First-principles data

Task: estimate the r2SCAN+U result for LiMnO2 (Cm).
Answer: largest atomic moment 3.28 μB, magnetisation 0.00 T and lead of parallel spins over the best other order -47 meV per magnetic atom
Experimentally, LiMnO2 (Pmmn) has an ordered moment of 3.69 μB (for Mn, 11 K, neutron powder diffraction).

Task: estimate the r²SCAN result for Ca3YNi6 (Amm2).
Answer: net magnetic moment 0.00 μB per atom

Q: What does r²SCAN give for VMo3S7 (R3)?
A: The volume is 18.3 Å³ per atom.

Task: estimate the PW91 result for WMoSi4 (Cmmm).
Answer: density of states within about 0.2 eV of the Fermi level 0.082 states/eV per atom

Task: estimate the PBEsol result for B3 AlAs (+3% uniaxial strain parallel to [110]).
Answer: density 3.644 g/cm³, mean distance to the nearest neighbour 2.461 Å, shortest distance from As to its first shell of neighbours 2.461 Å, longest distance from As to its first shell of neighbours 2.482 Å and mean transverse strain -0.789 %
Measurements on unstrained AlAs (cubic, F-43m) find a density of 3.76 g/cm³ (300 K).

Q: What does r²SCAN give for Pt5HgSi (P4/mmm)?
A: The volume is 16.1 Å³ per atom.

Task: estimate the rev-vdW-DF2 result for a 2D sheet of Hf3Se5S (P31m) (2-layer).
Answer: cleavage energy 0.32 J/m²

Q: What does r²SCAN give for LiMg (Cmme) (2 + 2 superlattice)?
A: The resistivity at 300 K is 6.1 μΩ cm.

Q: What does PET-OMat-S (machine-learned potential) give for cubic GaAs ((111)-plane biaxial strain: -4.5%, cell clamped out of plane)?
A: The energy relative to the unstrained cell is 50.68 meV/atom and the mean in-plane stress, positive in tension is -8.419 GPa.

Q: What does r²SCAN give for GdUN2 (R-3m)?
A: The density is 11.66 g/cm³, the energy above competing phases is 11 meV/atom, the cohesive energy is 6.43 eV/atom and the states at Fermi level is 0.40 per eV per atom.

Task: estimate the PBE result for fcc Al.
Answer: volume 16.5 Å³ per atom
In the lab, it shows a volume of 16.41 Å³/atom (diffraction).

Q: What does r²SCAN give for RbCaBr3 (Pnma)?
A: The net magnetic moment is 0.00 μB per atom.

Task: estimate the r2SCAN+U result for LiCrPO4 (Pnma).
Answer: density 3.43 g/cm³ and energy above competing phases 45 meV/atom

Q: What does PBEsol give for vacancy-ordered double perovskite Rb2WCl6?
A: The volume is 26.5 Å³ per atom.
Experimentally, Rb2WCl6 (Fm-3m) has a volume of 27.42 Å³/atom (293 K, diffraction).

Task: estimate the r²SCAN result for Li3Ag2F12 (Cmm2).
Answer: density 3.88 g/cm³, cohesive energy 2.95 eV/atom and states at Fermi level 0.304 per eV per atom

Task: estimate the PBEsol result for Zr2SiAs3 (P-4m2).
Answer: resistivity at 300 K 26.6 μΩ cm